Ag1 Au1 In2 Se4 [#7] by r2SCAN+rVV10 → bulk modulus 39 GPa
Hg1 Pb7 Pd4 [#215] by r²SCAN → flat-surface absorptance averaged over the solar spectrum 21 %, plasmonic quality factor −ε1/ε2 at 633 nm 1.83, reflectance at 633 nm 82 %, visible light transmission (VLT) at 10 nm film thickness 33 %
Si5 Sn3 [#35], +1% strain applied along the [100] axis by GGA-PBEsol → volume per atom 25.0 Å^3/atom
strontium hexafluorozirconate [#84] by r²SCAN → calculated min. direct gap 7.46 eV
Mg4Mn2GeO8 [I4/mmm] by r²SCAN → maximum magnetic moment on an individual atom 4.10 Bohr magnetons, net magnetization 0.00 T, energetic preference for ferromagnetism over the lowest-lying alternative ordering -99 meV per magnetic atom
Hg1 In4 Ni1 [#65] by a learned potential, harmonic, on a structure that the potential relaxed and DFT didn't → lowest zone-center optical phonon frequency (MLIP, imaginary shown as negative) 21 cm-1, highest zone-centre mode wavenumber from an ML force field neglecting LO/TO splitting 265 cm-1, lowest phonon frequency at cell-doubling wavevectors from a machine-learning potential (negative if imaginary) 10 cm-1, most negative phonon frequency (MLIP, 0 if no imaginary modes) 0 cm-1, highest phonon wavenumber calculated with a machine-learning force field 266 cm-1, average vibrational frequency calculated with a machine-learned force field 101 cm-1
wurtzite aluminium nitride [#186], +0.5% equibiaxial strain in (10-10) by PBE+D4 → volume per atom 10.5 Å^3/atom [measured: unstrained AlN (P63mc): volume = 10.43 Å³/atom (diffraction)]
As1 Mo2 P1 [#187] by r²SCAN → DOS within ~0.2 eV of EF 0.418 states/eV per atom, Fermi-surface average of vF 5.788 10⁵ m/s, Hill shear modulus 130.4 GPa, VRH-averaged elastic modulus E 324.7 GPa, elastic stiffness constant C11 326.5 GPa, elastic stiffness constant C12 116.1 GPa